DFT results

hexagonal HfB2 by DFT-PBEsol => unit-cell edge length a 3.126 Å, unit-cell edge length c 3.451 Å, volumetric mass density 11.38 g/cc, average nearest-neighbor distance ⟨dNN⟩ 2.035 Å, average bond length from Hf to its 12 closest atoms 2.497 Å; vs expt.: a = 3.142, c = 3.476 Å (hexagonal), density 11.2 g/cm³ (ceramic, bulk density)
epsilon-ZrH2, at 4 GPa by DFT-PBEsol => unit-cell edge length a 3.495 Å, unit-cell edge length c 4.266 Å, volumetric mass density 5.942 g/cc, average nearest-neighbor distance ⟨dNN⟩ 2.047 Å, distance from hydrogen to the closest atom in its first coordination shell 2.047 Å, distance from hydrogen to the furthest atom in its first coordination sphere 2.133 Å; vs expt.: ZrH2 (I4/mmm) at ambient pressure: density 5.6 g/cm³ (298 K); ZrH2 (tetragonal, I4/mmm) at ambient pressure: a = 3.52, c = 4.45 Å
calcite-type NiCO3 by DFT-PBE => unit-cell edge length a 4.637 Å, unit-cell edge length c 14.87 Å; vs expt.: a = 4.598, c = 14.723 Å (calcite type, 299 K, X-ray diffraction)
CaCN2 (space group C2/m) by DFT-PBEsol => unit-cell edge length a 6.343 Å, lattice parameter b 3.662 Å, unit-cell edge length c 5.363 Å, volumetric mass density 2.325 g/cc, average nearest-neighbor distance ⟨dNN⟩ 1.537 Å, average bond length from Ca to its 6 closest atoms 2.445 Å; vs expt.: CaCN2 (hexagonal, R-3m): density 2.29 g/cm³ (298 K)
hcp Hf (space group P63/mmc), at 3 GPa by DFT-PBEsol => unit-cell edge length a 3.128 Å, unit-cell edge length c 4.958 Å, volumetric mass density 14.11 g/cc, average nearest-neighbor distance ⟨dNN⟩ 3.067 Å, distance from hafnium to the closest atom in its first coordination shell 3.067 Å, distance from hafnium to the furthest atom in its first coordination sphere 3.128 Å; vs expt.: Hf (hcp, P63/mmc) at ambient pressure: a = 3.19, c = 5.05 Å; Hf (α, P63/mmc) at ambient pressure: density 13.1 g/cm³ (300 K)
titanium molybdenum nitride TiMoN2 (space group P-6m2) by DFT-PBEsol => unit-cell edge length a 2.841 Å, unit-cell edge length c 5.528 Å, volumetric mass density 7.386 g/cc, average nearest-neighbor distance ⟨dNN⟩ 2.137 Å
CsRbFCl (space group P4mm), uniaxially strained by +1% along [110] by DFT-PBE => unit-cell edge length a 4.486 Å, unit-cell edge length c 7.121 Å, volumetric mass density 3.162 g/cc, average nearest-neighbor distance ⟨dNN⟩ 2.945 Å, distance from rubidium to the closest atom in its first coordination shell 2.699 Å, distance from rubidium to the furthest atom in its first coordination sphere 2.699 Å
Au (space group Fm-3m), at 4.5 GPa by DFT-PBEsol => unit-cell edge length a 4.048 Å, volumetric mass density 19.73 g/cc, average nearest-neighbor distance ⟨dNN⟩ 2.862 Å, distance from gold to the closest atom in its first coordination shell 2.862 Å, distance from gold to the furthest atom in its first coordination sphere 2.862 Å, ΔV/V -2.338 %; vs expt.: Au (Fm-3m) at ambient pressure: density 19281 kg/m³ (hard drawn); Au (fcc, Fm-3m) at ambient pressure: a = 4.079 Å (298 K, X-ray diffraction)
yttrium scandium nitride Y2Sc3N5 (space group C2/m) by DFT (r2SCAN) => unit-cell edge length a 10.95 Å, lattice parameter b 3.309 Å, unit-cell edge length c 8.118 Å
InGaNAs (space group P3m1) by DFT-PBEsol => unit-cell edge length a 3.746 Å, unit-cell edge length c 6.188 Å, volumetric mass density 6.037 g/cc, average nearest-neighbor distance ⟨dNN⟩ 2.131 Å, minimum interatomic distance 1.948 Å
CaAuBi intermetallic (space group F-43m) by DFT-PBEsol => unit-cell edge length a 6.850 Å, volumetric mass density 9.216 g/cc, average nearest-neighbor distance ⟨dNN⟩ 2.966 Å; vs expt.: a = 6.851 Å (diffraction)
MoSi3C4 (space group P3m1) by DFT (r2SCAN) => unit-cell edge length a 3.094 Å, unit-cell edge length c 10.59 Å, volumetric mass density 4.319 g/cc, average nearest-neighbor distance ⟨dNN⟩ 1.903 Å